Calculated properties

compound & symmetry & system & theory & remark & result & experimental value \\
\hline
monoclinic Ga$_{2}$SrGe$_{2}$O$_{8}$ & P2$_{1}$/c, No. 14 & - & DFT-r2SCAN & - & field gradient Vzz (Sr) 4.39 ×10²¹ V/m²; field gradient's asymmetry (Sr) 0.92; quadrupole coupling size (Sr) 32.4 MHz; highest NQR line (Sr) 5.01 MHz & - \\
rhombohedral Co$_{6}$Fe & R-3m, No. 166 & - & DFT-r2SCAN & - & permittivity at 633 nm (ε1) -1.6; permittivity at 633 nm (ε2) 12 & - \\
chalcopyrite MgGeAs$_{2}$ (110)/tetragonal AlInP$_{2}$ (112) [zincblende (110)] heterointerface, lattice match 2 & - & - & r2SCAN+rVV10 & not checked against measurements & valence offset (film less substrate) 0.28 eV; conduction offset (film less substrate) -0.31 eV & - \\
CaFeIrP2 & I-4m2 & - & DFT-r2SCAN & - & electrons per atom (filled shells, Fe 3d) 7.0; band centre from the Fermi level (filled shells, Fe 3d) -2.41 eV; electrons per atom (filled shells, Ir 5d) 8.1; band centre from the Fermi level (filled shells, Ir 5d) -3.94 eV; electrons per atom (filled shells, P 3p) 3.8; band centre from the Fermi level (filled shells, P 3p) -5.19 eV & - \\
monoclinic Cd$_{2}$LiRbCl$_{6}$ & C2/c, No. 15 & - & r2SCAN+rVV10 & - & field gradient Vzz (Rb) -3.72 ×10²¹ V/m²; field gradient's asymmetry (Rb) 0.83; quadrupole coupling size (Rb) 12.0 MHz; highest NQR line (Rb) 6.66 MHz; field gradient Vzz (Li) -0.048 ×10²¹ V/m²; field gradient's asymmetry (Li) 0.61 & - \\
orthorhombic SnBa$_{2}$GeTe$_{5}$ & Cmc2$_{1}$, No. 36 & - & DFT-HSE06 & - & calculated band gap 0.00 eV & - \\
Rb2GdScO4 & P2/c & - & DFT-HSE06 & - & calculated least direct gap 4.81 eV; calculated band gap with spin-orbit coupling 4.77 eV & - \\
orthorhombic OsYSi & Pnma, No. 62 & - & DFT-r2SCAN & - & shear modulus 62 GPa; Young's modulus 164 GPa & - \\
orthorhombic V$_{3}$SnRh$_{4}$O$_{16}$ & Pmm2, No. 25 & - & DFT-r2SCAN & the magnetic order is undecided & largest atomic moment 0.35 μB; magnetisation 0.05 T; size of the spin polarisation at Fermi level 73 %; lead of parallel spins over the best other order -2 meV per magnetic atom & - \\
orthorhombic Ga$_{4}$PtPdSr$_{2}$ & Amm2, No. 38 & - & DFT-r2SCAN & - & states at the Fermi level per eV per atom of its element (Sr 4d) 0.39; states at the Fermi level per eV per atom of its element (Pd 4d) 0.18; states at the Fermi level per eV per atom of its element (Pt 5d) 0.24; states at the Fermi level per eV per atom of its element (Ga 4s) 0.059; states at the Fermi level per eV per atom of its element (Ga 4p) 0.46 & - \\
tetragonal In$_{5}$AgS$_{8}$ & P-42m, No. 111 & - & mTASK & - & mean electron effective mass 0.32 m_e & In5AgS8 (alloy, Fd-3m): electron mass 0.2 m_e (fit to temperature-dependent Hall data) \\
Li2Pd & P6/mmm & neutral Li vacancy, Li-rich & DFT-r2SCAN & Another defect let the crystal relax to a form that is 4 meV per atom lower, so the crystal may be unstable, though in a metal so small a gain may come from the sampling of k-points & formation energy 0.20 eV & - \\